MnLaBaTe₄ [P2₁/m, No. 11]
functional: DFT-HSE06
computed band-gap energy: 0.76 eV

BaHfB₂O₆ [R-3c, No. 167]
functional: DD-r2SCANH with spin-orbit coupling
computed band-gap energy: 8.38 eV

InPt₃Pd [Pnma, No. 62]
functional: DFT-r2SCAN
computed band-gap energy: 0.00 eV

C2GeSi7 [R3m]
functional: DFT-PBEsol
computed band-gap energy: 0.00 eV

Cu₄Se₃ [Fd-3m, No. 227]
functional: DFT-HSE06
computed band-gap energy: 0.00 eV

Al₅Ir₄Ti [P4/mmm, No. 123]
functional: HSEsol
computed band-gap energy: 0.00 eV

C₁₂H₁₄FeN₂O₂S₂ [P-1, No. 2]
functional: DFT-HSE06
computed band-gap energy: 3.21 eV

Pr₂LaK₃Te₆ [C2/m, No. 12]
functional: DFT-HSE06
remark: 4f levels left out
computed band-gap energy: 1.99 eV

CaGeTe₂ [P1, No. 1]
functional: OFR2
computed band-gap energy: 0.97 eV

Ba2PtSe [R-3m]
functional: DFT-HSE06
computed band-gap energy: 2.05 eV

ordered Rb₀.₇₅Na₀.₂₅Br [Cmmm, No. 65]
functional: DFT-HSE06
computed band-gap energy: 5.32 eV

V₂PdNa₂O₇ [C2/c, No. 15]
functional: DFT-HSE06
computed band-gap energy: 2.59 eV

ZrZnCu₂Se₄ [I-42m, No. 121]
functional: DFT (LDA)
computed band-gap energy: 0.73 eV

Pd₃Pt₂Si₄ [P3m1, No. 156], keeping the Pt₂Ni₃Si₄ lattice
functional: WC
computed band-gap energy: 0.00 eV

Sr2SnO4 [P42/ncm]
functional: an optimally tuned hybrid with spin-orbit coupling
computed band-gap energy: 5.45 eV
lab value: Sr2SnO4 (Cmce): optical gap 4.6 eV (roughly, at an unstated temperature, by optical absorption)

RbHTe [Amm2, No. 38]
functional: r2SCAN+rVV10
computed band-gap energy: 0.66 eV

Na₃K₂SiP₃ [Pnma, No. 62]
functional: DFT-HSE06
computed band-gap energy: 1.52 eV

IrB [Cmcm, No. 63], biaxially strained by +1.5% in the (010) plane
functional: WC
computed band-gap energy: 0.00 eV

TiFe₂O₅ [Cmc2₁, No. 36]
functional: r2SCAN+U
computed band-gap energy: 2.83 eV
lab value: TiFe2O5 (Cmcm): band gap 2.2 eV (n-type)

GaRhSr₂ (11-20) surface [R3m, No. 160], d_slab = 4.3 Å
functional: vdW-DF-cx
computed band-gap energy: 0.00 eV

Cu₅Mg [P-62m, No. 189]
functional: DFT-r2SCAN
computed band-gap energy: 0.00 eV

PtTiHf₂ [P4/mmm, No. 123]
functional: DFT-r2SCAN
computed band-gap energy: 0.00 eV

NaRhTe2 [P-3m1]
functional: PBEsol+DMFT
computed band-gap energy: 0.45 eV

UIn₃Cl₇ [Cm, No. 8]
functional: r2SCAN+U
computed band-gap energy: 1.06 eV

AlY₃O₆ [R-3, No. 148]
functional: DFT-HSE06
computed band-gap energy: 6.40 eV

CuLaOS [P4/nmm, No. 129], at the r2SCAN geometry
functional: DD-r2SCANH with spin-orbit coupling
computed band-gap energy: 3.08 eV
lab value: optical gap 3.1 eV (reflectivity)

CeLa₃O₄Cl₄ [Pmm2, No. 25]
functional: DFT-HSE06
computed band-gap energy: 3.53 eV

Hf₂GeSiO₈ [I-4, No. 82]
functional: HSE06@PBE
computed band-gap energy: 6.57 eV

TaCu3 [Fm-3m]
functional: HISS
computed band-gap energy: 0.00 eV

Sn₂MnTe₄ [C2/m, No. 12]
functional: DFT-HSE06
computed band-gap energy: 0.00 eV

CuSc₃SiS₇ [P6₃, No. 173], shear strain of +1.12% between the [1-100] and [11-20] directions
functional: DFT-HSE06
computed band-gap energy: 2.60 eV

Ga₄Ba₃O₉ [P-1, No. 2]
functional: DFT-HSE06
computed band-gap energy: 4.69 eV